| Crystal | Symmetry | Case | Functional | Remark | Result | expt. |
|---|---|---|---|---|---|---|
| ordered Hf₀.₅Zr₀.₅Ga | #38 | - | DFT-r2SCAN | - | ⟨q_Bader⟩(Hf) 1.34 e; ⟨q_Bader⟩(Zr) 1.38 e; ⟨q_Bader⟩(Ga) -1.36 e | - |
| C₄H₁₅N₅O₅S | #2 | - | r2SCAN+rVV10 | - | splitting of the top two valence bands 0.00 eV | - |
| germanium diselenide | #43 | - | WC | - | calculated E_gap 1.49 eV | GeSe2 (amorphous): optical gap 2.25 eV |
| PuCe₃Cs₃Se₈ | #166 | - | r2SCAN+rVV10 | - | unscreened plasma frequency 0.17 eV; rms Fermi velocity ⟨v_F²⟩^(1/2) 0.16 ×10⁵ m/s; electrical resistivity times electron MFP 308 ×10⁻¹⁶ Ω m²; smallest principal plasma frequency 0.02 eV; ωp,max 0.21 eV; resistivity scaling figure of merit ρλ for the best axis 208 ×10⁻¹⁶ Ω m² | - |
| Mo₂NdRbO₈ | #60 | Nd-on-Mo antisite defect (Nd(Mo)), in the growth that favours it most | r2SCAN with HSE06 band edges | - | defect formation energy ΔHD,q (q = -3, EF = EV) 14.50 eV | - |
| C40 VSi2 | P6222 | (10-10) surface, ending in V over 2 Si | DFT-r2SCAN | - | workfunction 3.66 eV | VSi2 (P6222): work function 3.2 eV (298 K) |
| ordered Ga₀.₅Al₁.₅O₃ | #148 | H interstitial (Hᵢ) | DD-RSH-CAM | - | transition level (+/−) above Ev 6.41 eV; transition level (+/−) below Ec 2.31 eV | - |
| Ca₂Cs₂Si₃O₉ | #7 | - | r2SCAN with spin–orbit coupling | - | VB spin splitting 2 meV; conduction-electron spin splitting 0.00 meV | - |
| PtNi₁₂Fe₃ | #123 | - | DFT-r2SCAN | - | absolute local spin moment on Fe including SOC 3.17 μB; absolute local spin moment on Ni including SOC 0.83 μB; absolute local spin moment on Pt including SOC 0.28 μB; total spin mag. moment incl. SO coupling 18.63 μB per formula unit | - |
| AuHgF₅ | #2 | - | DFT-HSE06 | - | calculated E_gap 3.17 eV | - |
| Zn₂Ni₂SrBaSi₄ | #21 | - | PET-OMat-S (machine-learned potential) | - | polycrystalline shear modulus in the Voigt-Reuss-Hill approximation 47.20 GPa; E_Hill 117.8 GPa; maximum phonon frequency at Γ (simulation cell) 319.9 cm^-1; Hill-averaged Poisson ratio 0.248; longitudinal wave speed cL in a polycrystal 5.162 km s⁻¹; speed of sound (shear waves, polycrystal) 2.990 km s⁻¹ | - |
| Ag₂CaSrF₆ | #14 | - | DFT-r2SCAN | - | mean Ag Bader volume 20.2 Å³; mean Sr Bader volume 16.7 Å³; mean Ca Bader volume 11.5 Å³; mean F Bader volume 15.2 Å³ | - |
| Ho₂CeK₃S₆ | #12 | - | r2SCAN+rVV10 | - | NN Ho–S separation 2.75 Å; NN Ce–S separation 2.85 Å; NN K–S separation 3.12 Å | - |
| RbK₃Se₂O₆ | #147 | - | DFT-r2SCAN | - | Vzz(Rb) -4.08 ×10²¹ V/m²; Rb quadrupolar asymmetry parameter ηQ 0.00; absolute value of eQV_zz/h at the rubidium nucleus 13.2 MHz; frequency of the uppermost Rb NQR line 6.58 MHz; Vzz(Se) -32.8 ×10²¹ V/m²; Se quadrupolar asymmetry parameter ηQ 0.00 | - |
| paraelectric lithium tantalate | - | +2.25% shear strain between [0001] and [1-100] | evGW0@r2SCAN | - | calculated E_gap 4.92 eV | unstrained LiTaO3 (R3c): band gap 4.7 eV |
| WK₂F₆ | #12 | - | r2SCAN+U | - | energy above hull (E_hull) 0.0 meV atom⁻¹; mass density 4.60 g cm⁻³ | - |
| MnAgCs₂S₄ | #70 | - | r2SCAN+rVV10 | - | electron effective mass along the c axis 1.2 m_e; electron mass parallel to the b-axis 2.0 m_e; electron effective mass along a 7.2 m_e | - |
| ZrNi4Cu | F-43m | - | DFT-r2SCAN | - | B0 195 GPa | - |
| Ba8Ge7SiO24 | P1 | - | DFT-HSE06 | - | average volume per atom 17.1 Å3/atom | - |
| WScN₃ | #161 | N vacancy defect (Vac(N)) | r2SCAN with HSE06 band edges | further charges may be stable | transition level (3+/+) above Ev 2.33 eV; transition level (3+/+) below Ec 0.11 eV | - |
| In₂GeTe₄ | #164 | - | r2SCAN+rVV10 | - | average volume per atom 34.4 Å3/atom | - |
| Zn₂CaF₆ | #162 | (10-10) surface, terminated by a half layer of CaF₂ over Zn, from the bulk band edges | DFT-HSE06 | - | surface electron affinity χ 2.20 eV | - |
| CuZr2Sb3 | P-4m2 | - | DFT-PBEsol | - | average volume per atom 21.4 Å3/atom | volume 22.51 Å³/atom (diffraction) |
| Al₃In₂PAs₄ | #119 | +3.6% shear strain between [001] and [100] | DFT-r2SCAN | - | frequency of the lowest Γ-point optical mode (negative values denote imaginary frequencies) 50.67 cm^-1; direction-averaged optical dielectric constant 9.303; mean long-wavelength refractive index 3.050 | - |